barium indium ruthenium oxide (Ba2InRuO6) (Fm-3m); r²SCAN; electrons per atom (filled shells, Ba 5p): 5.9; band centre from the valence band top (filled shells, Ba 5p): -11.01 eV; electrons per atom (filled shells, In 5s): 0.5; band centre from the valence band top (filled shells, In 5s): -6.44 eV; electrons per atom (filled shells, In 5p): 0.7; band centre from the valence band top (filled shells, In 5p): -4.41 eV
Sc2GeS (R-3m); r²SCAN; formation energy: -1.53 eV/atom
InSbSe (Cm); r²SCAN+rVV10 and r²SCAN; strongest infrared line: 171 cm-1; strongest infrared line's intensity: 114 km/mol; total infrared intensity: 325 km/mol; highest polar longitudinal frequency: 221 cm-1
indium aluminum phosphide (In3AlP4) (P-43m), Al monovacancy, in the growth limit that most favours this defect; r²SCAN with HSE06 band edges (remark: further charges may be stable); formation energy with Fermi level at valence band top (charge +3): 0.98 eV; formation energy with Fermi level at valence band top (charge +2): 1.61 eV; formation energy with Fermi level at valence band top (charge +1): 1.75 eV; formation energy with Fermi level at valence band top (charge 0): 3.07 eV; formation energy with Fermi level at valence band top (charge -1): 4.55 eV
Ba-Ni-Au compound Ba8Ni2Au (C2/m); r²SCAN; volume: 48.6 Å³/atom
zirconium germanide (ZrGe2) (Cmcm), dilute limit of Ru doping; r²SCAN (remark: it replaces Ge); heat of solution at saturation: 1.45 eV; change of volume: -2.8 Å³ per solute atom
CrTi2V3P6O24 (P1); r²SCAN+U; other spins edge below the valence band top: 0.06 eV; other spins edge above the conduction band bottom: 0.08 eV
yttrium gallium selenide (Y5GaSe4) (I4/m); r²SCAN; electron phonon coupling lambda: 0.29; three lowest branches share of lambda: 10 %; superconducting temperature: 0.00 K; superconducting temperature anisotropic: 0.00 K; Sommerfeld coefficient with phonon enhancement: 9.4 mJ/(K² mol of formula units); states of both spins at Fermi level: 0.31 per eV per atom
platinum tin selenide (PtSnSe) (Pca21), hole carriers; HSE06 with spin–orbit coupling; highest power factor over relaxation time (300 K): 24 ×10¹⁰ W/(m K² s); highest power factor over relaxation time (600 K): 58 ×10¹⁰ W/(m K² s); highest power factor over relaxation time (900 K): 82 ×10¹⁰ W/(m K² s)
Hf2Rh2Au (P4/mbm); r²SCAN; field gradient Vzz (Hf): 15.1 ×10²¹ V/m²; field gradient's asymmetry (Hf): 0.38; quadrupole coupling size (Hf): 1227 MHz; highest NQR line (Hf): 259 MHz; field gradient Vzz (Rh): 8.93 ×10²¹ V/m²; field gradient's asymmetry (Rh): 0.39
TcH3C2O2Cl2 (P-1); r²SCAN+rVV10 and HSE06; strongest infrared line: 1451 cm-1; strongest infrared line's intensity: 389 km/mol; total infrared intensity: 2323 km/mol; highest polar longitudinal frequency: 3158 cm-1
cobalt gold selenide (Co4AuSe8) (F-43m); r²SCAN; reflectance (450 nm): 42 %; reflectance (550 nm): 44 %; reflectance (633 nm): 41 %; reflectance (650 nm): 42 %
gallium titanium nitride (GaTi3N2) (P63/mmc), (20-21) surface plane; r²SCAN; surface energy: 1.82 J/m2
Ni; r²SCAN; volume: 10.5 Å³/atom [observed: volume 10.94 Å³/atom (293 K, diffraction)]
copper magnesium nickel oxide (Cu4Mg4NiO9) (Imm2); HSE; largest atomic moment: 1.67 μB; magnetisation: 0.00 T
lithium neodymium tungsten oxide (Li3Nd3W2O12) (Ia-3d); r²SCAN; distance to the next valence band: 0.00 eV
RbPrZnS3 (Cmcm); r²SCAN+rVV10; shear modulus: 13 GPa; Young's modulus: 33 GPa
AgYBaSeS2 (Cmcm); r²SCAN+rVV10; energy above hull: 40 meV/atom; cohesive energy: 4.96 eV/atom; density: 5.24 g/cm³
AuAgLu2Ba2Se2Te4 (Amm2); r²SCAN (remark: doubtful: it includes the strain energy of another functional's geometry); formation energy: -1.49 eV/atom
tungsten osmium boride (W2OsB2) (Pnnm), (210) surface plane; r²SCAN; surface energy: 2.95 J/m2
C10H16N4Se3 (P21); r²SCAN+rVV10; nearest neighbours (C–H): 1.09 Å; nearest neighbours (C–N): 1.30 Å; nearest neighbours (C–Se): 1.84 Å
Ag2VO6As (P-1); GW (G0W0 from r²SCAN); computed least direct gap: 3.20 eV; quasiparticle weight at valence top: 0.74; quasiparticle weight at conduction bottom: 0.71; computed band gap with spin-orbit coupling: 3.13 eV; computed least direct gap with spin-orbit coupling: 3.17 eV
trigonal Ga2FeS4; HSE; computed band gap: 1.84 eV
melilite-type CdSr2Ge2OS6; revTPSS; computed band gap: 2.54 eV [observed: band gap 3.62 eV (optical)]
Nb-Pd-Au compound NbPd9Au2 (P4/mmm); r²SCAN; mean Bader basin volume (Nb): 12.4 Å³; mean Bader basin volume (Pd): 15.4 Å³; mean Bader basin volume (Au): 17.5 Å³
chromium tin oxide (CrSn2O5) (P-1); r²SCAN+U; shear modulus: 53.8 GPa; Young's modulus: 145 GPa; Poisson ratio: 0.35; density: 6.22 g/cm³; hydrostatic bulk modulus: 152 GPa; universal anisotropy index: 1.4
Cu-In-Sn compound CuInSn (F-43m); r²SCAN; bulk modulus: 73 GPa
Y6CP2 (P21/c); r²SCAN; states at the Fermi level: 0.42 per eV per atom
SnCd2SiP4 (I-4), P monovacancy; r²SCAN with HSE06 band edges; unpaired electrons (charge +1): 0.00; unpaired electrons (charge 0): 1; unpaired electrons (charge -1): 0.00
BiCuTeO6 (P42nm); r²SCAN+U; states at Fermi level with spin-orbit coupling: 0.16 per eV per atom
chalcopyrite CuBSe2, Si on the B site; r²SCAN with HSE06 band edges; transition level above valence band (+1/-1): 1.60 eV; transition level below conduction band (+1/-1): 0.79 eV
Tc3InCu3YO12 (R-3); r²SCAN+U, by a search for non-collinear orders; net moment with spins free to turn: 3.71 μB per formula unit